First-principles data

When B4C (#8) is calculated with RPBE, the longitudinal sound velocity is 14.1 km s⁻¹, the S-wave velocity VS is 8.88 km s⁻¹ and the characteristic Debye temperature Θ is 1487 K. As measured, B4C (R-3m) has a transverse speed of sound of 8897 m/s, or 8.897 km/s (ceramic, ultrasonic) and a Debye temperature of 1480 K (polycrystal, from elastic constants, ultrasonic pulse-echo overlap). As measured, B4C (rhombohedral, R-3m) has a longitudinal speed of sound of 13.78 km/s (300 K, near B4C). When Nb4CoSi (#97) is calculated with r2SCAN meta-GGA, the total magnetic moment per atom is 0.00 μB/atom. We ran DFT (PBEsol) on ordered Cd0.5Hg0.5O (#122) and found that its V/N is 17.0 Å³/atom. In experiments on Cd0.5Hg0.5O (C2/m), the volume is 15.04 Å³/atom (diffraction). We ran rMS-RPBEl on Au2Ag2In (#12) and found that its E_form is -0.13 eV per atom. When P substituting for C (site 5 of 5) in Si6C5Ge (#6) (with 10% phosphorus) is calculated with HSE06 hybrid DFT, the electronic DOS in a window of about ±0.4 eV centered on the Fermi energy is 0.098 states/eV per atom. When UGeH (Cmcm) is calculated with r2SCAN meta-GGA, the U 6d orbital occupancy per atom is 2.5, the normalized first moment of the occupied U 6d projected density of states about EF is -3.66 eV, the U 5f orbital occupancy per atom is 3.1, the normalized first moment of the occupied U 5f projected density of states about EF is -0.66 eV, the Ge 4s orbital occupancy per atom is 1.2 and the normalized first moment of the occupied Ge 4s projected density of states about EF is -8.94 eV. We ran HSE06 hybrid DFT on a (001)-oriented Pb2RuBiO6 surface (#14) (4.2-Å-thick slab) (remark: not the ground state) and found that its γ_surf is 0.73 J m-2. When LuS(100)/AgCu2PS4(010) is calculated with r2SCAN+rVV10 with HSE06 band edges (remark: this method failed a lab check: a barrier's change between two metals on one substrate), the Schottky barrier height for electrons is 1.65 eV and the Schottky barrier height for holes is 0.847 eV. We ran r2SCAN meta-GGA on KWN2 (#122) and found that its mass per unit volume is 5.61 g cm⁻³, its energy relative to competing phases is 64 meV/atom and its DOS at the Fermi level is 0.44 per eV per atom. When MgBi2F8 (#12) is calculated with r2SCAN meta-GGA, the hole effective mass (harmonic mean over directions) is 1.831 mₑ. We ran Boltzmann equation in r2SCAN on SrTi(PO4)2 (C2/c) and found that its proportion of κL due to wave-like phonon tunnelling at 300 K (Boltzmann equation, r2SCAN) is 16.09 %, its lattice thermal conductivity anisotropy ratio κ_max/κ_min at 300 K (BTE, r2SCAN) is 1.85, its minimum principal component of κph(300 K) from the BTE at the r²SCAN level is 1.85 W m-1 K-1, its mean relative phonon linewidth at 300 K (BTE, r2SCAN) is 2.49 %, its orientation-averaged phonon thermal conductivity at 300 K from r²SCAN Boltzmann transport calculations is 2.61 W m-1 K-1 and its r²SCAN κl,avg at T = 300 K and grain size d = 20 nm is 1.68 W m-1 K-1. We ran r2SCAN+rVV10 on Im-3m W(100) on P4/mmm TiAlN2(001) [rock salt (100)] and found that its ideal work of separation is 3.89 J m-2, its minimum interfacial distance is 2.27 angstrom and its work function of W minus that of TiAlN2 is 2.54 eV. When Ba2Ti6O11N2 (Cm) is calculated with r2SCAN meta-GGA, the computed smallest direct gap is 2.23 eV. We ran r2SCAN meta-GGA on a (10-14)-oriented Ti2C surface (#166) and found that its E_vac − EF is 3.85 eV. When a (120)-oriented ordered In0.5GaAl0.5O3 surface (#33) is calculated with G0W0 from r2SCAN, with the vacuum from r2SCAN (remark: a learned potential puts a cut that couldn't be used 0.32 J/m² lower), the surface ionisation potential of the most stable crystal face from one-shot GW is 9.24 eV and the depth of the G0W0 conduction band minimum below the vacuum level at the most stable surface is 4.26 eV. We ran r2SCAN meta-GGA on TbCu4Ag (#216) and found that its bulk modulus B0 is 121 GPa. When MoIr2 (Cmcm) is calculated with MACE-MPA-0 (machine-learned potential), the lowest zone-centre optic mode frequency (negative when imaginary) is 90.46 1/cm. We ran PBEsol+DMFT on CrFeNi8 (#83) (1:1 superlattice) and found that its maximum dynamically screened moment of a d shell in the paramagnetic state is 2.394 μ_B and its maximum equal-time d-shell moment is 3.013 μ_B. We ran r2SCAN meta-GGA on La2C2O (#15) and found that its reflection dip wavelength λ_dip is 400 nm and its reflectance at the dip minimum is 12 %. When Zr5Co2Ir (#140) is calculated with r2SCAN meta-GGA, the density of states at the Fermi energy is 0.88 per eV per atom. We ran r2SCAN+rVV10 on Tl4Y3BiTe8 (#166) and found that its energy above the hull (EAH) is 5 meV/atom, its cohesion energy is 3.83 eV per atom, its mass per unit volume is 6.98 g cm⁻³, its formation energy per atom including spin-orbit coupling is -0.961 eV per atom and its D(EF) with spin-orbit interaction is 0.02 per eV per atom. When Gd4MgRh (F-43m) is calculated with r2SCAN meta-GGA, the PDOS(EF) of gadolinium 5d orbitals per eV per atom of Gd is 0.72, the PDOS(EF) of gadolinium 4f orbitals per eV per atom of Gd is 0.022 and the PDOS(EF) of rhodium 4d orbitals per eV per atom of Rh is 0.15. When CuO (#131) (ε_[001] = -1.2%, uniaxial) is calculated with r2SCAN meta-GGA, the phonon resistivity ρph perpendicular to c at T = 300 K is 48.17 micro-ohm cm, the c-axis resistivity due to electron-phonon scattering at 300 K is 25.23 micro-ohm cm, the electron-phonon coupling constant λ is 0.488 and the electronic mean free path at T = 300 K is 3.410 nm. When holes in Sr5As4 (#64) is calculated with HSE06+SOC, the maximum S²σ/τ at 300 K is 7.1 ×10¹⁰ W/(m K² s), the maximum S²σ/τ at 600 K is 13 ×10¹⁰ W/(m K² s) and the maximum S²σ/τ at 900 K is 16 ×10¹⁰ W/(m K² s).